DFT results

| Compound | Symmetry | Case | Method | Longitudinal speed of sound in a polycrystal [km/s] | Transverse speed of sound in a polycrystal [km/s] | Elastic Debye temperature [K] | experimental value |
|---|---|---|---|---|---|---|---|
| HfNiGe | F-43m, No. 216 | - | PET-OMat-S (machine-learned potential) | 4.970 | 2.862 | 370.6 | - |
| Rb4ICl3 | Pm-3m | - | GGA-PBEsol | 2.796 | 1.535 | 149.9 | - |
| ordered AuAl₁.₅Ga₀.₅ | Pn-3m, No. 224 | - | GGA-PBEsol | 4.407 | 2.142 | 273.0 | - |
| fcc technetium | - | - | PET-OMAD-S (machine-learned potential) | 5.868 | 2.919 | 403.9 | Tc (P63/mmc): Debye temperature 454 K (compiled low-temperature limit); Tc (hcp, P63/mmc): longitudinal speed of sound 6220 m/s (polycrystal, 298 K), transverse speed of sound 3270 m/s, or 3.27 km/s (polycrystal, 298 K) |
| In4Sb3As | P-43m | - | PET-OMAD-S (machine-learned potential) | 3.536 | 1.909 | 198.0 | - |
| CoCuIn₂ | Fm-3m, No. 225 | - | PET-OMat-S (machine-learned potential) | 3.872 | 1.698 | 226.1 | - |
| half-Heusler TiNiSi | - | - | PET-OMat-S (machine-learned potential) | 7.089 | 4.181 | 566.2 | - |
| AgCuAl | F-43m, No. 216 | - | PET-OMat-S (machine-learned potential) | 3.838 | 0.947 | 124.6 | - |
| B2 PdAl | Pm-3m, No. 221 | - | PET-OMat-S (machine-learned potential) | 5.328 | 2.579 | 353.5 | - |
| GaB3P4 | P-43m | - | PET-OMAD-S (machine-learned potential) | 8.700 | 5.245 | 725.6 | - |
| ZnTe | F-43m | -0.5% biaxial strain in the (110) plane | GGA-PBEsol | 3.855 | 2.046 | 225.0 | unstrained ZnTe (F-43m): longitudinal speed of sound 3.8 km/s (298 K), Debye temperature 220 K (from elastic constants, from measured elastic constants) |
| Nb3Sb | Pm-3n | - | GGA-PBEsol | 5.753 | 3.103 | 393.9 | Debye temperature 345 K (by calorimetry) |